Calculated properties

## LiNbO3-type ZnSnO3 [R3c], -0.75% biaxial strain in the (11-20) plane
BEEF-vdW results
electron effective mass: 0.18 m_e

## FrCo3O6 [C2/m]
r2SCAN+U results
Curie Weiss temperature: -91 K

## platinum monogermanide (011) grown on MgTe2O5(010)
r2SCAN+rVV10 results
shortest distance across: 1.91 Å
interface dipole: 0.660 eV

## tetragonal Co5Al4Ge [P4/mmm]
DFT-r2SCAN results
magnetic moment: 0.0 μB/atom

## orthorhombic Ce2FeGe4 [Amm2]
AM05+U results
magnetic moment: 0.1 μB/atom

## triclinic Zn5Te2SSe2 [P1], P1 chemical order, 50% hetero-pairs
r2SCANh results
remark: doubtful: it includes the strain energy of another functional's geometry
energy relative to the P1 order with 67% unlike pairs: 1.695 meV/atom

## tetragonal Sc3Ag4 [I4/mmm]
DFT-r2SCAN results
remark: metallic, and in good metals electrons carry most of the heat
bulk over shear modulus: 2.15
longitudinal sound speed: 4.54 km/s
transverse sound speed: 2.44 km/s
mean sound speed: 2.72 km/s
Debye temperature: 301 K
minimum lattice thermal conductivity: 0.72 W/(m K)

## monoclinic Y2Ru2Al [C2/c]
DFT-r2SCAN results
states at the Fermi level: 0.66 per eV per atom

## FeSi2 [Cmce]
r2SCAN+rVV10 results
hole mass (harmonic mean over directions): 0.262 m_e
observed: hole mass 0.9 m_e (multi-band fit to Udono's measured conductivity)

## tetragonal AgCuAl2Te4 [I-4]
r2SCAN+rVV10 and r2SCAN results
largest shear thickness coupling k2: 0.1 %
largest clamped film e31f: 0.05 C/m²
largest harvesting figure: 0 GPa

## rhombohedral YOF [R-3m], N at the O position
r2SCAN with HSE06 band edges results
zero phonon line (electron capture at charge 0): 4.13 eV
relaxation energy (electron capture at charge 0): 1.23 eV
mean phonon energy (electron capture at charge 0): 49 meV
lower bound on the Huang Rhys factor (electron capture at charge 0): 25.0
classical barrier to nonradiative capture (electron capture at charge 0): 1.71 eV
emission peak if radiative (electron capture at charge 0): 2.90 eV

## Y2BiO2(101) grown on Ag3PSe4(010)
r2SCAN+rVV10 results
remark: this method failed a lab check: work of separation
work of separation: 1.60 J/m²